Computed values

Calculations on triclinic C2H12FeN10O6 (P-1) with r2SCAN+rVV10 yield a volume of 8.9 Å³ per atom. In experiments on C2H12FeN10O6 (P-1), the volume is 9.81 Å³/atom (273 K, diffraction). Calculations on ZrMo6S8 (R-3) with DFT (r2SCAN) yield a volume of 17.5 Å³ per atom. Calculations on tetragonal ordered In0.5Al0.5Bi (I-42d) with r2SCAN+rVV10 yield a volume of 34.7 Å³ per atom. Calculations on triclinic silver cobalt aluminum fluoride Ag2CoAlF7 (P-1) with r2SCAN+U yield a volume of 12.6 Å³ per atom. Calculations on cubic Th-Mo compound ThMo2 (Fd-3m) with DFT (PBEsol) yield a volume of 20.0 Å³ per atom. With WC, we obtain for tetragonal Ba-Sr-Pd compound BaSr3Pd (I4mm) a volume of 41.8 Å³ per atom. With DFT (r2SCAN), we obtain for Mg5Al2Sn (I4/mcm) a volume of 22.0 Å³ per atom. With DFT (r2SCAN), we obtain for tetragonal Cs2NaSbO4 (I-4) (at 1.5 GPa) a volume of 20.8 Å³ per atom. Calculations on tetragonal lanthanum platinum silicide LaPtSi (I41md) with HSEsol yield a volume of 21.6 Å³ per atom. With hybrid DFT (HSE06), we obtain for monoclinic CdZn2SeTeS (Cm) a volume of 25.7 Å³ per atom. With hybrid DFT (HSE06), we obtain for Cs4K4TeSe3 (I4mm) a volume of 42.4 Å³ per atom. Calculations on orthorhombic barium gold germanide Ba2Au3Ge (Pmm2) with BLYP yield a volume of 30.2 Å³ per atom. Calculations on orthorhombic C4H12Si (Pnma) with r2SCAN+rVV10 yield a volume of 9.1 Å³ per atom. Calculations on orthorhombic titanium rhodium silicide TiRhSi2 (Pnma) with DFT (r2SCAN) yield a volume of 14.0 Å³ per atom. With r2SCAN+rVV10, we obtain for triclinic C8H12Br2N5ORe (P-1) a volume of 12.1 Å³ per atom. Calculations on orthorhombic ordered Cd0.5Zn0.5S (Pmn21) with SevenNet-l3i5 (machine-learned potential) yield a volume of 23.0 Å³ per atom. Calculations on BaYMnH6 (F-43m) with HSEsol yield a volume of 10.7 Å³ per atom. With DFT (LDA), we obtain for rhombohedral Ir-Co-Ni-Al compound IrCo2NiAl4 (R-3m) a volume of 11.7 Å³ per atom. With DFT (PBEsol), we obtain for tetragonal PdSi3P4 (I-42m) a volume of 18.2 Å³ per atom. Calculations on monoclinic Sc4GeAsTe2 (P2/m) with DFT (PBEsol) yield a volume of 22.2 Å³ per atom. With rVV10, we obtain for triclinic C3H6N8 (P-1) (at 1 GPa) a volume of 8.1 Å³ per atom. In experiments on C3H6N8 (P-1) at ambient pressure, the volume is 8.57 Å³/atom (150 K, diffraction). Calculations on β-Bi2O3 with MS2 yield a volume of 16.8 Å³ per atom. Measurements on Bi2O3 (P-421c) find a volume of 16.91 Å³/atom (diffraction). With DFT (r2SCAN), we obtain for AgScF6 (Fm-3m) a volume of 16.8 Å³ per atom. Calculations on tetragonal barium zirconium nitride BaZrN2 (P4/nmm) with r2SCAN+rVV10 yield a volume of 18.1 Å³ per atom. Calculations on tetragonal yttrium iron ruthenium phosphide YFeRuP2 (I-4m2) with DFT (r2SCAN) yield a volume of 14.7 Å³ per atom. With DFT (r2SCAN), we obtain for trigonal ordered Mg0.5Cd0.25Zn0.25O (P3m1) (-1.2% biaxial strain in the (0001) plane) a volume of 12.7 Å³ per atom. With hybrid DFT (HSE06), we obtain for delafossite ScAgO2 a volume of 13.8 Å³ per atom. Calculations on rhombohedral Y-Ni-Ir compound Y2NiIr3 (R-3m) with DFT (r2SCAN) yield a volume of 17.1 Å³ per atom. With MACE-MPA-0 (machine-learned potential), we obtain for RuCuAl (Imma) a volume of 13.0 Å³ per atom. Calculations on Co2NiCu3Sn6 (R-3) (at 4 GPa) with hybrid DFT (HSE06) yield a volume of 17.0 Å³ per atom. With r2SCAN+U, we obtain for a randomly substituted solid solution of Y0.125Lu0.875VO3 (Pnma) a volume of 11.0 Å³ per atom. Calculations on tetragonal Ir-Pd-Ga compound Ir2PdGa3 (P4/mmm) with DFT (r2SCAN) yield a volume of 14.1 Å³ per atom.